Simulation summary

Q: What does PBEsol give for PtTiGeSi (space group P4mm)?
A: The incompressibility is 157 GPa.

Q: What does r2SCAN+rVV10 give for tin(II) phosphite (SnHPO3) (space group Cc)?
A: The incompressibility is 22 GPa.

Task: estimate the Stillinger-Weber (force field) result for Hg3SSe2 (space group Cc).
Answer: incompressibility 57 GPa

Q: What does r²SCAN give for Zr2N2Se (space group P-3m1)?
A: The incompressibility is 159 GPa.

Task: estimate the r²SCAN result for Ti3ON (space group R3c).
Answer: incompressibility 229 GPa

Task: estimate the r2SCAN+U result for LiNd3CuHf(SO4)4(TeO3)4 (space group P1).
Answer: incompressibility 44 GPa

Q: What does r²SCAN give for Ti4InSnC2 (space group P-6m2)?
A: The incompressibility is 142 GPa.

Task: estimate the r²SCAN result for Mg3NiPd2In3 (space group P-62m).
Answer: incompressibility 87 GPa

Q: What does r²SCAN give for ScNiGa2 (space group Cmcm)?
A: The incompressibility is 119 GPa.

Q: What does r2SCAN+U give for CsCuO2 (space group Cmcm)?
A: The incompressibility is 35 GPa.

Q: What does r²SCAN give for La2Zn2InGa (space group P3m1)?
A: The incompressibility is 62 GPa.

Q: What does r²SCAN give for Sc5CuGa4 (space group P4/mmm)?
A: The incompressibility is 86 GPa.

Task: estimate the r²SCAN result for Mg17In12 (space group I-43m).
Answer: incompressibility 45 GPa

Task: estimate the r2SCAN+U result for NaTlRhMo2O3(PO4)3 (space group P2_1/m).
Answer: incompressibility 128 GPa

Q: What does r²SCAN give for Ag3MnS4 (space group I-42m)?
A: The incompressibility is 62 GPa.

Q: What does r2SCAN+rVV10 give for Sr6BiSb2As (space group P2_1/c)?
A: The incompressibility is 29 GPa.

Q: What does r²SCAN give for SrIrSn3 (space group I4mm)?
A: The incompressibility is 76 GPa.

Task: estimate the r2SCAN+U result for NiPO4 (space group Pnma).
Answer: incompressibility 67 GPa

Q: What does r²SCAN give for Y2RhAuAl4 (space group Amm2)?
A: The incompressibility is 98 GPa.

Q: What does r2SCAN+U give for MnSO3 (space group P21/c)?
A: The incompressibility is 40 GPa.

Q: What does r²SCAN give for La2Cu3GaAl4 (space group P-4m2)?
A: The incompressibility is 88 GPa.

Q: What does r²SCAN give for Mo2GaC (space group P-6m2)?
A: The incompressibility is 225 GPa.

Q: What does BEEF-vdW give for cerium hexaboride (CeB6) (space group Pm-3m)?
A: The incompressibility is 166 GPa.
In experiments on it, the bulk modulus is 166 GPa (simple cubic hexaboride, 300 K, x-ray diffraction under pressure).

Q: What does HSE06 give for CrAl2Ga2 (space group Fmmm)?
A: The incompressibility is 101 GPa.